DFT results

Calculations on Ba$_2$GeO$_4$ in P2$_1$/m with r2SCAN (remark: without LO-TO splitting) yield a highest zone-center phonon of 733 cm⁻¹.

With rev-vdW-DF2, we obtain for TaMoS$_3$Te in P3m1 (remark: without LO-TO splitting) a highest zone-center phonon of 388 cm⁻¹.

Calculations on cubic SrTiO3 in Pm-3m (+2.25% shear strain between [110] and [001]) with PBEsol (remark: without LO-TO splitting) yield a highest zone-center phonon of 543 cm⁻¹. As measured, unstrained SrTiO3 (cubic perovskite, Pm-3m) has a highest zone-centre phonon of 546 cm⁻¹ (earlier experimental reports).

With r2SCAN, we obtain for UTiNb2O10 in Fddd (remark: without LO-TO splitting) a highest zone-center phonon of 985 cm⁻¹.

Calculations on C15 LaMg$_2$ in Fd$\bar{3}$m with optPBE-vdW (remark: without LO-TO splitting) yield a highest zone-center phonon of 288 cm⁻¹.

Calculations on NaSc2BiO6 in R3 with HSE06 (remark: without LO-TO splitting) yield a highest zone-center phonon of 668 cm⁻¹.

Calculations on scandium barium tantalum oxide (ScBa$_2$TaO$_6$) in Amm2 with PET-OMAD-S (machine-learned potential) (remark: doubtful; without LO-TO splitting) yield a highest zone-center phonon of 733 cm⁻¹.

With r2SCAN, we obtain for Cr4Ti5GeO18 in P1 (remark: without LO-TO splitting) a highest zone-center phonon of 792 cm⁻¹.

Calculations on intermetallic HfTiNi$_2$W$_2$ in Imm2 with HSE03 (remark: without LO-TO splitting) yield a highest zone-center phonon of 302 cm⁻¹.

With MACE-MPA-0 (machine-learned potential), we obtain for intermetallic MgLaSn$_2$ in P4/mmm (remark: without LO-TO splitting) a highest zone-center phonon of 180 cm⁻¹.

Calculations on TlPS$_3$ in Immm with r2SCAN (remark: without LO-TO splitting) yield a highest zone-center phonon of 648 cm⁻¹.

With PET-OMat-S (machine-learned potential), we obtain for lithium boride (LiB) in P6$_3$/mmc (at the lattice parameters of IrB) (remark: without LO-TO splitting) a highest zone-center phonon of 587 cm⁻¹.

Calculations on SrBeAl(BO$_3$)$_2$F in R3 with r2SCAN (remark: without LO-TO splitting) yield a highest zone-center phonon of 1292 cm⁻¹.

With PBEsol, we obtain for potassium sodium thallium iodide (KNaTl$_2$I$_4$) in P2/m (under uniaxial strain of -1.5% in the [100] direction) (remark: without LO-TO splitting) a highest zone-center phonon of 127 cm⁻¹.

With PET-OMat-S (machine-learned potential), we obtain for intermetallic La$_6$IrCo in R$\bar{3}$ (remark: without LO-TO splitting) a highest zone-center phonon of 140 cm⁻¹.

With PET-OMat-S (machine-learned potential), we obtain for Bi$_2$TeO$_6$ in Aea2 (remark: without LO-TO splitting) a highest zone-center phonon of 702 cm⁻¹.

Calculations on La$_2$Cu$_2$GeSn in P$\bar{6}$m2 with SevenNet-l3i5 (machine-learned potential) (remark: without LO-TO splitting) yield a highest zone-center phonon of 195 cm⁻¹.

Calculations on CuSiSO$_2$ in Pmc2$_1$ (pressurized to 1 GPa) with r2SCAN+D3(BJ) (remark: without LO-TO splitting) yield a highest zone-center phonon of 966 cm⁻¹.

With r2SCAN, we obtain for ZrAs2O7 in C2/c (remark: without LO-TO splitting) a highest zone-center phonon of 1017 cm⁻¹.

Calculations on cadmium mercury zinc telluride (CdHg$_4$Zn$_3$Te$_8$) in R3m with PET-OMat-S (machine-learned potential) (remark: without LO-TO splitting) yield a highest zone-center phonon of 171 cm⁻¹.

With r2SCAN, we obtain for MgBeAsH in P3m1 (remark: without LO-TO splitting) a highest zone-center phonon of 1574 cm⁻¹.

Calculations on BaSrMgIn in F-43m with PBEsol (remark: without LO-TO splitting) yield a highest zone-center phonon of 152 cm⁻¹.

With MACE-MPA-0 (machine-learned potential), we obtain for Bi$_4$As$_2$Se$_3$O in Cm (remark: without LO-TO splitting) a highest zone-center phonon of 483 cm⁻¹.

With r2SCAN, we obtain for TiSb(PO4)3 in R3c (remark: has imaginary modes; without LO-TO splitting) a highest zone-center phonon of 1284 cm⁻¹.

With PBEsol, we obtain for cadmium mercury zinc telluride (CdHg$_2$Zn$_2$Te$_5$) in R3m (remark: without LO-TO splitting) a highest zone-center phonon of 182 cm⁻¹.

Calculations on intermetallic Pd$_4$Au$_4$Bi in I4/mmm with PBEsol (remark: without LO-TO splitting) yield a highest zone-center phonon of 156 cm⁻¹.

Calculations on C18H10Cl2N2O4 in P21/c (at 6 GPa) with r2SCAN+D3(BJ) (remark: without LO-TO splitting) yield a highest zone-center phonon of 3304 cm⁻¹.

With r2SCAN, we obtain for ordered AlP$_{0.5}$Sb$_{0.5}$ in Pmc2$_1$ (pressurized to 6 GPa) (remark: without LO-TO splitting) a highest zone-center phonon of 469 cm⁻¹.

Calculations on Al$_3$AsTe$_3$ in Cm with r2SCAN+rVV10 (remark: without LO-TO splitting) yield a highest zone-center phonon of 382 cm⁻¹.

With r2SCAN, we obtain for rutile GeO2 in P42/mnm (-2.25% biaxial strain in the (110) plane, other dimensions held) (remark: without LO-TO splitting) a highest zone-center phonon of 918 cm⁻¹. In the lab, unstrained GeO2 (rutile, P42/mnm) shows a highest zone-centre phonon of 870 cm⁻¹ (single crystal, nonpolarized backscattering Raman).

Calculations on ordered Hf$_{0.5}$Zr$_{0.5}$Au$_4$ in P4/m with PET-OMat-S (machine-learned potential) (remark: without LO-TO splitting) yield a highest zone-center phonon of 165 cm⁻¹.

With r2SCAN, we obtain for ZnGa2SiAs4 in I-42m (+2% biaxial strain in the (100) plane) (remark: without LO-TO splitting) a highest zone-center phonon of 374 cm⁻¹.